Simulation summary

crystal & space group & system & theory & remark & result & experimental value \\
\hline
oP10-CrB4 & - & - & HSE & - & bulk modulus in HSE06 301 GPa; shear modulus in HSE06 296 GPa; Young's modulus in HSE06 668 GPa & bulk modulus = 232 GPa \\
Gd2OSe2 & Pnma & at 600 K & r²SCAN & - & median speed (heat carriers along the best direction) 1.6 km/s; median lifetime (heat carriers along the best direction) 3.9 ps & - \\
Sn3TeS8 & R-3m & - & r²SCAN + spin-orbit coupling & The undoped crystal's own electrons and holes change the coefficient by 10 μV/K or more up to 10¹⁹ per cm³ at 600 K and up to 10¹⁹ at 900 K, and the second set's often at heavier doping and lower temperature too. Those values, of which some even have their sign reversed, hang on the gap, and on giving electrons and holes the same relaxation time. r2SCAN usually makes a gap too narrow. HSE06 gives these bands a gap of 0.96 eV & undoped Seebeck coefficient with scattering by density of states (300 K) -887 μV/K; undoped Seebeck coefficient with scattering by density of states (600 K) -457 μV/K; undoped Seebeck coefficient with scattering by density of states (900 K) -310 μV/K & - \\
tetragonal ZrTiNi & P4/nmm, tetragonal & - & HSE & - & lowest optical phonon at the zone centre (negative if imaginary) 62.54 cm⁻¹ & - \\